According to r²SCAN, the (311) face of inverse spinel Fe$_3$O$_4$ (outermost layer O (out of 4 O), subsurface Fe, 4 O and Fe) has a work function Φ of 5.26 eV. In the lab, Fe3O4 (magnetite, Fd-3m) shows a work function of 5.2 eV (approximate value).
At the LAK level, orthorhombic PbAu$_2$SiSe$_4$ [I222] shows an electron effective mass of 0.61 m0.
According to r²SCAN, orthorhombic LaCoCuAl$_5$ [Imm2] has a La 5d partial density of states at the Fermi level per eV per La atom of 0.47, a La 4f partial density of states at the Fermi level per eV per La atom of 0.095, a Co 3d partial density of states at the Fermi level per eV per Co atom of 0.79, a Cu 3d partial density of states at the Fermi level per eV per Cu atom of 0.076 and an Al 3p partial density of states at the Fermi level per eV per Al atom of 0.22.
At the r2SCAN+rVV10 level, orthorhombic ordered InSe$_{0.75}$S$_{0.25}$ [Pmn2$_1$] (remark: elastically unstable) shows a C11 of 48.0 GPa, a C12 of 7.2 GPa, a C13 of 4.5 GPa, a C22 of 21.8 GPa, a C23 of 2.7 GPa and a C33 of 39.3 GPa.
At the PBEsol level, tetragonal PdSe [P4$_2$/mmc] (at 1.5 gigapascals) shows a mean atomic volume of 21.0 Å³/atom. Experiment gives PdSe (P42/mbc) at ambient pressure a volume of 19.50 Å³/atom (153 K, diffraction).
At the r2SCAN+rVV10 shifted to the HSE06 gap level, monoclinic InRuI$_6$ [C2] shows a long-wavelength refractive index of 2.65, a clamped-ion dielectric permittivity ε(∞) of 7.04, a refractive index at a wavelength of 589 nm of 2.50, a long-wavelength refractive-index anisotropy of 0.323, a birefringence Δn at 589 nm of 0.446 and a photon energy at which the direct absorption coefficient reaches 1 μm⁻¹ of 1.39 eV.
According to r2SCAN+U+rVV10 and HSE06, monoclinic K$_2$MoCl$_6$ [C2/m] (remark: has imaginary modes) has a clamped-ion dielectric permittivity ε(∞) of 3.19, a lattice contribution to the permittivity ε$_{latt}$ of 3.53, an index of refraction (n) of 1.79, a Δn of 0.039, a sub-bandgap reflectance of 0.080 and an electronic dipole polarizability of 23.6 Å³ per formula unit.
According to r2SCAN+rVV10, the SiO$_2$(110) (I$\bar{4}$2d)/GeSe(100) interface has a minimum distance across the interface d$_{min}$ of 1.89 Å.
According to r²SCAN, the (20$\bar{1}$) face of monoclinic Ba$_2$SrIrO$_6$ [C2/m] (outermost layer half a plane of Sr, subsurface BaO$_2$) has a μ$_{loc}$ (topmost Ir atoms) of 1.09 μB.
According to r2SCAN+rVV10, C18H17NO2S [P21] has a formation energy per atom of -0.11 eV per atom.
According to r²SCAN, monoclinic Pd$_8$SnGe$_2$ [C2/m] has a first-neighbor distance r(Pd–Ge) of 2.44 Å and a first-neighbor distance r(Pd–Sn) of 2.69 Å.
At the r2SCAN with HSE06 band edges level, a Li dopant on a Zn site in monoclinic NaZnPO$_4$ [P2$_1$/c] (optimal growth conditions for forming the defect) (remark: further charges may be stable) shows a charge-state 0 formation energy (E$_F$ at the VB maximum) of 1.29 eV and a charge-state -1 formation energy (E$_F$ at the VB maximum) of 3.26 eV.